First-principles data

La2IrPt3Ga4 (P-4m2), 193Ir Mössbauer resonance by r²SCAN => isomer shift against Ir metal (Ir) -0.23 mm/s
Ba2SrIn2As4 (C2/m), conduction electrons by HSE06 + SOC => highest power factor over relaxation time (with a coefficient of at least 100 microvolt per K, 300 K) 9.6 ×10¹⁰ W/(m K² s)
BaCu3Sb2 (C2/m) by r²SCAN => field gradient Vzz (Ba) -2.28 ×10²¹ V/m², field gradient's asymmetry (Ba) 0.02, quadrupole coupling size (Ba) 13.0 MHz, highest NQR line (Ba) 6.51 MHz
SeP2O6F2 (P-3) by r2SCAN+D3(BJ) => hole mass (harmonic mean over directions) 3.820 m_e
BaAgTe2 (P4/nmm) by r2SCAN+rVV10 => states at the Fermi level 0.12 per eV per atom
Ba3PtO6 (C2/m) by r²SCAN => plasma frequency 0.96 eV, rms Fermi velocity 1.20 ×10⁵ m/s, resistivity times mean free path 72.7 ×10⁻¹⁶ Ω m², lowest plasma frequency 0.77 eV, highest plasma frequency 1.10 eV, resistivity times mean free path along best axis 56.1 ×10⁻¹⁶ Ω m²
Al(110) [Fm-3m]/SrCN2(01-12) [R-3m] junction, fit 2 by r2SCAN+rVV10 (remark: this method failed a lab check: work of separation) => work of separation 0.654 J/m²
Ti3NbC4 (R-3m) by GGA-PBEsol => density of states within about 0.2 eV of the Fermi level 0.251 states/eV per atom, shear modulus (Hill average) 203.6 GPa, Young's modulus (Hill average) 491.5 GPa, elastic constant C11 551.6 GPa, elastic constant C12 135.9 GPa, elastic constant C13 156.5 GPa; vs experiment: Ti0.75Nb0.25C (alloy, Fm-3m): Young's modulus = 497 GPa (nanoindentation)